- orthorhombic Fe<sub>3</sub>RhPd<sub>2</sub> (space group Cmmm): DFT-r2SCAN Rh atomic magnetic moment μ(Rh) 0.90 μ_B, Pd atomic magnetic moment μ(Pd) 0.39 μ_B
- tetragonal CrWMo<sub>2</sub>Pt<sub>8</sub> (space group I4/mmm): MACE-MPA-0 (machine-learned potential) G<sub>H</sub> 89.36 GPa, VRH-averaged elastic modulus E 239.3 GPa, ω<sub>max</sub>(Γ) of the simulation cell 229.5 1/cm, Poisson's ratio (Voigt–Reuss–Hill average) 0.339, speed of sound (longitudinal, polycrystalline) 4.513 km s⁻¹, transverse sound velocity v<sub>t</sub> of the polycrystalline aggregate 2.229 km s⁻¹
- rhombohedral SrAl<sub>2</sub>P<sub>2</sub> (space group R-3m): DFT-r2SCAN effective mass of electrons 0.36 m₀
- trigonal Mo<sub>2</sub>W<sub>7</sub> (space group P-3m1): DFT-PBEsol calculated band gap 0.00 eV
- rhombohedral Ca<sub>3</sub>Pd<sub>2</sub>Cu<sub>7</sub> (space group R-3m): DFT-r2SCAN worst-axis ρ<sub>0λ</sub> 13.5 ×10⁻¹⁶ Ω m²
- tetragonal MgMn<sub>5</sub>O<sub>8</sub> (space group I-4m2): r2SCAN+U and HSE06 maximum longitudinal piezoelectric modulus e 0.04 C m⁻², piezoelectric coefficient d<sub>33</sub> maximized over crystal orientation 0.3 pC/N, largest shear piezoelectric strain coefficient 0.9 pC/N, hydrostatic d coefficient magnitude 0.0 pC/N, maximum g<sub>33</sub> over all directions 3.4 mV m/N, (k_t²)_max 0.0 %
- monoclinic Sc<sub>6</sub>P<sub>5</sub>Cl (space group C2/m): DFT-r2SCAN mean atoms-in-molecules (AIM) basin volume for Sc 10.8 Å³, mean atoms-in-molecules (AIM) basin volume for P 27.5 Å³, mean atoms-in-molecules (AIM) basin volume for Cl 24.0 Å³
- Al2Se3 (space group Cc), Al vacancy, site 4a at 0.16 0.4 0.49: DFT-HSE06 (2+/+) thermodynamic transition level above the valence band edge 0.03 eV, (2+/+) thermodynamic transition level below the conduction band edge 2.87 eV, (+/−) thermodynamic transition level above the valence band edge 0.38 eV, (+/−) thermodynamic transition level below the conduction band edge 2.51 eV, (−/3−) thermodynamic transition level above the valence band edge 1.37 eV, (−/3−) thermodynamic transition level below the conduction band edge 1.52 eV
- CuBiW2O8 (space group P1): PET-MAD-S 1.6+D3(BJ) (machine-learned potential) (remark: doubtful) V/N 13.1 A^3/atom; vs expt.: volume = 13.12 Å³/atom (diffraction)
- cubic Y<sub>2</sub>Tc<sub>2</sub>O<sub>7</sub> (space group Fd-3m): r2SCAN shifted to the HSE06 gap direct absorption onset at α = 10 μm⁻¹ 3.43 eV, α<sub>direct</sub> at λ = 589 nm 0.00 per μm, theoretical maximum power conversion efficiency of a 0.5 μm thick solar cell from direct absorption 4.0 %
- magnetite (Fe<sub>3</sub>O<sub>4</sub>): DFT-r2SCAN enthalpy of formation -1.64 eV/atom; vs expt.: formation enthalpy = -1118 kJ/mol (cubic)
- rhombohedral CsNbCl<sub>6</sub> (space group R-3m): DFT-PBEsol frequency of the lowest Γ-point optical mode (negative values denote imaginary frequencies) -28.06 1/cm
- orthorhombic Sr<sub>2</sub>Pt<sub>2</sub>Cd (101) (space group Immm), Sr-terminated, with 2 Pt beneath: DFT-r2SCAN work function 2.12 eV
- monoclinic NiAl<sub>15</sub>W<sub>8</sub>O<sub>48</sub> (space group C2): DFT-HSE06 calculated band gap 2.37 eV
- huebnerite manganese tungstate: r2SCAN0 elastic tensor component C<sub>33</sub> 287 GPa, elastic tensor component C<sub>44</sub> 67.4 GPa, elastic tensor component C<sub>66</sub> 33.1 GPa
- Ca5(PO4)3F (space group P63/m): DFT-HSE06 high-frequency relative permittivity 2.67, n 1.64, birefringence 0.001, normal-incidence reflectance below the band gap 0.058, clamped-ion polarisability 22.3 Å³ per formula unit; vs expt.: electronic permittivity = 2.67 (apatite, along c), refractive index = 1.634 (fluorapatite, hexagonal, at 589 nm), size of the birefringence = 0.003 (fluorapatite, synthetic)